orthorhombic Ni3InAs (Pbcm) was studied in r²SCAN, where its DOS at E_F equals 0.49 per eV per atom.
monoclinic WNi4Rh (C2/m) was studied in r²SCAN, where its saturation magnetization equals 0.25 T and its spin polarisation at the Fermi level equals -3 %.
Ta_Y in cubic Ba2YTaO6 (in the growth that favours it most) was studied in r2SCAN with HSE06 band edges (remark: The perfect crystal gains by a distortion that a defect or a carrier set off in another calculation, so it is probably unstable at 0 K, and these numbers are for the undistorted form), where its midgap formation energy equals -3.24 eV.
F on O's site in amorphous Ta2O5 (mean over sites, Fermi level at the valence band's top, against F2 molecules and O2 molecules) was studied in HSE06 (remark: this method failed its lab check; a learned potential made the glass; the carrier often lies away from the defect), where its ΔE_f (charge state -1) equals 5.11 eV.
Sr2LuRuO6 double perovskite (at 600 K) was studied in r²SCAN, where its κ_lat equals 1.9 W/m·K, its monoisotopic lattice thermal conductivity equals 1.9 W/m·K, its κ_L at 100 nm grain size equals 1.6 W/m·K, its phonon thermal diffusivity equals 0.64 mm²/s, its isochoric heat capacity per unit volume equals 2.93 MJ/(m³ K) and its heat-capacity-weighted anharmonic linewidth-to-frequency ratio in percent equals 6.1.
Within r²SCAN, triclinic ZnGa3ON3 (P1) is found to have an O 2p electron count per atom (filled states) of 5.0, a centroid of the occupied O 2p PDOS (E_F = 0) of -5.86 eV, a N 2p electron count per atom (filled states) of 4.4 and a centroid of the occupied N 2p PDOS (E_F = 0) of -4.08 eV.
Cs2SCl4IBr (I4mm) was studied in r²SCAN, where its average volume per atom equals 33.1 Å³/atom.
Within r²SCAN, tetragonal Mn2Ni2GeTe (I-42d) is found to have an average volume per atom of 16.0 Å³/atom.
Within r²SCAN, trigonal Zn2SeS (P3m1) is found to have an average volume per atom of 21.1 Å³/atom.
Within r²SCAN, tetragonal Y3CBi (P4/mbm) is found to have a wavelength of the dip in reflectivity of 500 nm and a R_min at the reflectivity dip of 29 %.
orthorhombic Ba2PuO3N (Immm) was studied in r²SCAN, where its average volume per atom equals 18.1 Å³/atom.
tetragonal Sr4V3O10 (I4/mmm) was studied in mBEEF (remark: not the ground state), where its average DOS within approximately ±0.4 eV of the Fermi level equals 0.297 states/eV per atom, its degree of spin polarisation around E_F equals 96.54 % and its highest spin magnetic moment among all atomic sites equals 1.104 μ_B.
L12 TiNi3 (Pm-3m) was studied in GAM, where its elastic tensor component C44 equals 132.6 GPa, its Voigt-Reuss-Hill Poisson ratio ν_VRH equals 0.248, its longitudinal wave speed c_L in a polycrystal equals 6.107 km s⁻¹, its transverse elastic wave velocity in the polycrystal equals 3.537 km s⁻¹ and its θ_D^el equals 513.2 K.
hexagonal Zr5Sn3B (P6_3/mcm) was studied in r²SCAN, where its plasma energy ħω_p equals 2.7 eV, its root-mean-square Fermi velocity equals 0.34 ×10⁶ m/s, its spin-summed density of states at the Fermi energy equals 0.50 per eV per atom, its electron-phonon interaction constant λ_el-ph equals 0.35, its λ_tr equals 0.37 and its λ_tr-weighted median phonon energy equals 16 meV.
Within r²SCAN, tetragonal ErNi9In2 (P4/mbm) is found to have a stiffness coefficient c11 of 262 GPa, a stiffness coefficient c12 of 115 GPa, a stiffness coefficient c13 of 112 GPa, a stiffness coefficient c33 of 233 GPa, a stiffness coefficient c44 of 59.7 GPa and a stiffness coefficient c66 of 87.9 GPa.
Mg vacancy in MgHg3S4 (P-43m) (in the growth that favours it most) was studied in r2SCAN+rVV10 with HSE06 band edges, where its midgap formation energy equals 1.42 eV.
monoclinic BaPdSi4 (C2/m) was studied in r²SCAN, where its Re ε_r at 633 nm wavelength equals 5.6 and its imaginary part of the dielectric function at 633 nm equals 22.
Sr2SnZr3O9 (P4/mmm) was studied in r²SCAN, where its D_calc equals 5.511 g cm⁻³, its nearest-neighbor distance averaged over all atoms equals 2.243 Å, its cell length a equals 4.149 Å, its unit cell dimension c equals 12.45 Å and its average distance from the Sr site to its 12 nearest neighbors equals 2.924 Å.
Au_Zr (6-fold site) in Zr3AlC2 MAX phase (P6_3/mmc) (1 in 24) was studied in r2SCAN+SOC (remark: doubtful: it includes the strain energy of another functional's geometry), where its substitution energy E_sub equals 6.71 eV.
Within PBEsol, tetragonal MnIr4CuGa2 (P4/mmm) (remark: not the ground state) is found to have an average volume per atom of 13.3 Å³/atom.
Within r²SCAN, LaPtSi2 (Cmcm) is found to have an intrinsic resistivity at 300 K of 19.4 μΩ cm.
Within r2SCAN+rVV10, C17H13ClN2O (P-1) is found to have an electron effective mass m_e* at 4° to [1−1−1] of 1.5 m0, an electron effective mass at 26° from the normal to the bc plane of 4.4 m0 and an electron effective mass m_e* at 22° to [01−1] of 30 m0.
Within HSE06, a vanadium substitutional on magnesium in tetragonal Mg6CdZnO8 (P4/mmm) (site 1b at 0 0 0.5) is found to have a (2+/+) CTL above the VBM of 0.10 eV, a (2+/+) CTL below the CBM of 2.87 eV, a (+/0) CTL above the VBM of 1.67 eV and a (+/0) CTL below the CBM of 1.30 eV.
A15 V3Pt (+0.8% biaxial strain in the (001) plane) was studied in MEAM (force field), where its average volume per atom equals 14.1 Å³/atom. Experimentally, unstrained V3Pt (Pm-3n) has a volume of 13.89 Å³/atom (diffraction).